Calculated properties

We ran HSE06 on Ba3AlN3 [P63/m] and found that its E_form is -0.69 eV/atom.
When an O dopant on a P site in AlSiP3 [Pnma] (4c (0.11, 0.25, 0.09)) is calculated with r2SCAN with HSE06 band edges, the (+/0) level relative to the valence band maximum is 0.86 eV and the (+/0) level's depth below the conduction band minimum is 0.01 eV.
When NH4PdCl3 [P-4m2] is calculated with HSE06, the largest unsigned sphere-projected magnetic moment among palladium sites is 1.00 μB.
When PKU-5 (Al4B6O15) is calculated with r²SCAN, the calculated direct band gap is 6.76 eV.
We ran r²SCAN on La2Pd3Al2 [Cmcm] and found that its hyperbolic window width is 0.00 eV and its interband ε2 averaged over 800–2500 nm is 34.
When YInO3 [P63/mmc] is calculated with evGW0@PBEsol, the calculated bandgap energy is 3.61 eV. Measurements on YInO3 (P63cm) find a band gap of 3.8 eV (powder, diffuse reflectance edge).
When La3NbO7 [Pnma] is calculated with r²SCAN, the κL along a at room temperature (BTE, r2SCAN) is 2.28 W/(m K), the b-axis κl at room temperature obtained by solving the BTE with the r²SCAN functional is 1.71 W/(m K), the κL,c(300 K) from DFT (r2SCAN) + phonon BTE is 1.48 W/(m K), the Λ50 at room temperature (phonon BTE, r2SCAN) is 5.7 nm, the mean κ_lat at room temperature with no phonon–isotope scattering (r2SCAN phonon BTE) is 1.83 W/(m K) and the r2SCAN BTE 4ph share of heat-carrying phonon scattering at room temperature is 18.7 %.
We ran HSE06 on the MnInF3 (010) surface [P-1] (top layer 2 F, then Mn, from the bulk band edges) and found that its VBM depth below vacuum is 4.41 eV.
When the Nd2Mn3Sb4S12 (001) surface [P-1] (top layer Sb, then S and, on the other side, top layer Mn, then S) is calculated with r²SCAN, the average surface energy is 0.38 J/m^2, the energy separation of unfilled surface states below the conduction-band bottom is 0.76 eV and the mean direction-averaged surface stress (tensile positive) is 0.0 N/m.
When a Mg dopant on a Sc site next to a Sc monovacancy in cubic Sc2O3 [Ia-3] is calculated with PBE0 (remark: Mg_Sc–v_Sc(-4) may not be converged), the metastable (3-/4-) level relative to the valence band maximum is 2.51 eV.
When Pt3Ni [P4/mmm] is calculated with EAM (force field), the V/N is 13.9 Å^3/atom.
When MnNiCu2 [I-4m2] is calculated with r²SCAN, the total magnetic moment per atom is 1.09 μB per atom.
When In3Al2As2Sb3 [Imm2] is calculated with LDA, the V/N is 29.0 Å^3/atom.
We ran r²SCAN on elpasolite Rb2KScF6 [Fm-3m] and found that its V/N is 18.4 Å^3/atom. When it is measured, the volume is 18.34 Å³/atom (300 K, diffraction).
When Fe2O2(TeO3) [P21/c] is calculated with r2SCAN+U shifted to the HSE06 gap, the refractive index extrapolated to infinite wavelength is 2.20, the optical dielectric constant is 4.83, the optical constant n at 589 nm is 2.30, the birefringence in the long-wavelength limit is 0.058, the optical anisotropy Δn (589 nm) is 0.059 and the Abbe number Vd is 15.
We ran HSE12 on the (010) surface of Ca2GaGeAs [P21/m] (4.1 Å film) (remark: doubtful: it includes the strain energy of another functional's geometry) and found that its E_surf is 0.65 J/m^2.
We ran r2SCAN+rVV10 on C32H34N4O2 [P-1] and found that its convex hull distance ΔE_hull is 281 meV atom⁻¹, its E_coh per atom is 4.85 eV/atom and its ρ is 1.28 g/cm3.
We ran r2SCAN with HSE06 band edges on MgB2 on ZnO(000-1) (remark: this method failed its lab check) and found that its electron Schottky barrier is -0.22 eV and its hole Schottky barrier is 2.72 eV.
We ran r²SCAN on Sr2Cu3AgSb4 [P-4m2] and found that its Vzz(Sr) is 1.92 ×10²¹ V/m², its EFG asymmetry (Sr) is 0.00, its modulus of the strontium nuclear quadrupole coupling e²Qq/h is 14.2 MHz, its Sr NQR frequency ν_NQR (highest line) is 2.37 MHz, its Vzz(Ag) is -1.25 ×10²¹ V/m² and its EFG asymmetry (Ag) is 0.00.
We ran r²SCAN on Li2RaGeS4 [I-42m] and found that its convex hull distance ΔE_hull is 0.0 meV atom⁻¹, its E_coh per atom is 3.96 eV/atom, its ρ is 3.88 g/cm3 and its formation energy with SOC is -1.416 eV/atom.
When Mg3Zn3S4Se2 [P4mm] is calculated with PET-OMat-S (machine-learned potential), the lowest zone-centre optic mode frequency (negative when imaginary) is -105.3 cm⁻¹.
When amorphous La0.8Ga0.2O1.5 on GaN is calculated with r2SCAN with hybrid band edges (remark: a learned potential made the glass), the hole tunneling barrier is 0.431 eV.
We ran r2SCAN on a learned potential's paths on O migration by the vacancy mechanism in geikielite (MgTiO3) [R-3] (charge: -2, path: the easiest) and found that its migration energy is 0.77 eV.
When the random-alloy phase of CdSiP0.5As1.5 [I-42d] is calculated with HSE06, the calculated Eg (with SOC) is 1.71 eV.